Calculations on tetragonal HfRhPd₂ (P4/mmm) with r2SCAN yield an avg. Bader vol. (Hf) of 12.2 Å³, an avg. Bader vol. (Rh) of 16.9 Å³ and an avg. Bader vol. (Pd) of 16.4 Å³.
With PBEsol, we obtain for Na2AuCoO4 (Pm) a formation energy from the elements of -1.0 eV atom⁻¹.
Calculations on conduction electrons in tetragonal AgInGeSe₄ (I4̄) with r2SCAN + SOC yield a S (900 K, doping 1e+18 cm⁻³) of -409 μV/K, a S (900 K, doping 1e+19 cm⁻³) of -221 μV/K and a S (900 K, doping 1e+20 cm⁻³) of -91 μV/K.
With r2SCAN+rVV10, we obtain for C12H18N4O6 (P21/c) an average net Bader charge per C atom of 0.57 e, an average net Bader charge per H atom of 0.12 e, an average net Bader charge per O atom of -1.05 e and an average net Bader charge per N atom of -0.69 e.
With r2SCAN+rVV10, we obtain for trigonal Ba₃Pd₄Bi₂As₂ (P3̄m1) a minimum Pd–As interatomic distance of 2.57 Å, a minimum Pd–Bi interatomic distance of 2.66 Å, a minimum Ba–As interatomic distance of 3.33 Å and a minimum Ba–Pd interatomic distance of 3.35 Å.
Calculations on YHfPd6 (P4/mmm) with r2SCAN yield a minimum Hf–Pd interatomic distance of 2.79 Å, a Pd–Pd nearest-neighbor distance of 2.79 Å and a minimum Y–Pd interatomic distance of 2.85 Å.
Calculations on Fm-3m NaBr(100) on F-43m GaP(110) with r2SCAN+rVV10 with HSE06 band edges yield a VBO (NaBr − GaP) of -1.76 eV and a CBO (NaBr − GaP) of 1.37 eV.
With r2SCAN, we obtain for half-Heusler TiFeSb an intraband plasma frequency of 3.17 eV, a r.m.s. Fermi speed of 4.15 ×10⁵ m/s, a ρ_0λ product of 20.8 ×10⁻¹⁶ Ω m² and a transport spin polarization of -92 %.
With r2SCAN+U shifted to the HSE06 gap, we obtain for Sr2FeAs2O6 (C2/m) a long-wavelength refractive index of 2.01, an optical dielectric constant of 4.06, a refractive index at 589 nm of 2.08, a Δn(λ → ∞) of 0.125, a birefringence at 589 nm of 0.139 and a V_d of 22.
Calculations on orthorhombic Sc₂GaN₃ (Imm2) with r2SCAN yield a formation energy from the elements of -1.6 eV atom⁻¹.
With r2SCAN, we obtain for tetragonal PuIn (P4/mmm) a g(E_F) of 1.23 per eV per atom.
Calculations on rhombohedral Hf₃CrCo₈ (R3m) with r2SCAN + SOC yield an orbital magnetic moment of chromium with spins along c of -0.035 μ_B and a local orbital moment on Cr for spin quantisation along the a axis of -0.034 μ_B.
Calculations on triclinic Ba₂Co₂Ge₂C (P1̄) with r2SCAN yield a 400–700 nm absorption cross section per volume of a sphere in water in the small-particle limit of 19 μm²/μm³ and a 700–1350 nm absorption cross section per volume of a sphere in water in the small-particle limit of 7.4 μm²/μm³.
Calculations on a (100)-oriented orthorhombic KBi₂CuS₄ surface (Cmc2₁) (terminated by half a layer of KBi₂CuS₄, with KBi₂CuS₄ beneath, from the bulk band edges) with r2SCAN yield a VBM depth below vacuum of 4.4 eV.
With PBEsol, we obtain for Ti3Pd2PtGe2Si (Amm2) a density of states within about 0.2 eV of the Fermi energy of 0.533 states/eV per atom.
With PBEsol, we obtain for cubic Rh₂CuGa (Fm3̄m) a lowest zone-centre optic mode frequency (negative when imaginary) of 173.8 cm^-1.
Calculations on F incorporated on the O sublattice in hexagonal Sc₂(SeO₃)₃ (P6₃/m) (12i position, fractional coordinates 0.17, 0.75, 0.58) with r2SCAN with HSE06 band edges yield a no-phonon line energy for electron trapping by the defect in charge state +1 of 3.01 eV, a relaxation energy for electron capture in charge state +1 of 1.90 eV, an average phonon energy for electron capture in charge state +1 of 53 meV, a lower-bound estimate of the Huang–Rhys parameter S for electron trapping in charge state +1 of 35.7, a classical electron capture barrier for charge state +1 of 0.16 eV and a peak emission energy E_em for electron capture at charge +1 (if radiative) of 1.10 eV.
Calculations on ilmenite-type LiNbO3 (R-3) with r2SCAN yield a zz component of the Li electric-field-gradient tensor in its principal axis system of 0.051 ×10²¹ V/m², a Li quadrupolar asymmetry parameter η_Q of 0.00, a magnitude of the Li quadrupole coupling constant of 0.050 MHz, a max. NQR freq. (Li) of 0.025 MHz, a zz component of the Nb electric-field-gradient tensor in its principal axis system of 8.08 ×10²¹ V/m² and a Nb quadrupolar asymmetry parameter η_Q of 0.00. In the lab, LiNbO3 (R3c) shows a quadrupole coupling of 0.0552 MHz (for Li, for ⁷Li).
With PET-OMat-S+D3(BJ) (machine-learned potential), we obtain for an atomically thin sheet of triclinic HgHI (P1) (2-layer stack) a cleavage energy E_cl of 0.1 J m-2.
Calculations on Ba6NiAu (P-31c) (+1.5% shear strain between [1-100] and [0001]) with HISS yield a density of states within about 0.4 eV of the Fermi energy of 0.761 states/eV per atom.
Calculations on rhombohedral Rb₂Ca(SeO₃)₂ (R3̄m) with r2SCAN yield a hole effective mass in the ab plane of 8.8 m0 and a m*_h,∥c of 2.9 m0.
Calculations on DyMoB4 (Pbam) with HSE06 yield an intrinsic σ/τ along the a axis at 300 K of 0.00032 ×10¹⁸ per Ω m s, an intrinsic σ/τ along the a axis at 600 K of 0.11 ×10¹⁸ per Ω m s, an intrinsic σ/τ along the a axis at 900 K of 0.93 ×10¹⁸ per Ω m s, an intrinsic b-axis conductivity per unit relaxation time (σ_b/τ) at T = 300 K of 0.00017 ×10¹⁸ per Ω m s, an intrinsic b-axis conductivity per unit relaxation time (σ_b/τ) at T = 600 K of 0.063 ×10¹⁸ per Ω m s and an intrinsic b-axis conductivity per unit relaxation time (σ_b/τ) at T = 900 K of 0.56 ×10¹⁸ per Ω m s.
Calculations on tetragonal LaRuPdSi₂ (I4̄m2) with MGGAC yield a density of states within about 0.2 eV of the Fermi energy of 0.472 states/eV per atom.
With r2SCAN, we obtain for tetragonal Be₂PdO₃ (P4₂/mmc) (temperature: 300) a c-axis lattice thermal conductivity at 300 K from the Boltzmann transport equation with r2SCAN of 30.67 W/m·K.
With HSE06, we obtain for the Sr–Sr complex (Sr_La–Sr_La) in rhombohedral LaAlO₃ (R3̄c) a μ_spin(q = 0) of 0 μ_B and a μ_spin(q = -2) of 0 μ_B.
With r2SCAN, we obtain for a (110)-oriented orthorhombic GaAlNP surface (Pmc2₁) (12.1-Å-thick slab) a VBM depth below vacuum of 5.4 eV.
With r2SCAN+rVV10, we obtain for monoclinic Ni₂PdTe₃ (P2₁/m) a worst-axis resistivity scaling figure of merit ρ_0 × λ of 28.0 ×10⁻¹⁶ Ω m².
With LDA, we obtain for CCl4 (I-42m) a lowest zone-centre optic mode frequency (negative when imaginary) of 54.15 cm^-1.
With r2SCAN+rVV10 with HSE06 band edges, we obtain for a rhombohedral PdCoO₂(0001) contact to hexagonal BeO(112̄0) (remark: this method failed a lab check: a barrier's change between two metals on one substrate) an electron Schottky barrier of 5.13 eV and a hole Schottky barrier of 4.46 eV.
With PBEsol, we obtain for trigonal InGaPAs (P3m1) a computed band gap E_g of 0.3 eV.
Calculations on orthorhombic ScCuSi (Pnma) with r2SCAN + SOC (remark: The undoped crystal's own electrons and holes change the coefficient by 10 μV/K or more up to 10²¹ per cm³ at 300 K, up to 10²¹ at 600 K and up to 10²¹ at 900 K, and the second set's often at heavier doping and lower temperature too. Those values hang on the overlap, and on giving electrons and holes the same relaxation time. r2SCAN can close a real gap. HSE06 gives these bands no gap) yield an intrinsic S_cc(300 K) of 2 μV/K, an intrinsic S_cc(600 K) of -3 μV/K and an intrinsic S_cc(900 K) of -6 μV/K.
With HSE06 + SOC, we obtain for conduction electrons in cubic CsSrCl₃ (Pm3̄m) a S (900 K, doping 1e+18 cm⁻³) of -524 μV/K, a S (900 K, doping 1e+19 cm⁻³) of -328 μV/K and a S (900 K, doping 1e+20 cm⁻³) of -148 μV/K.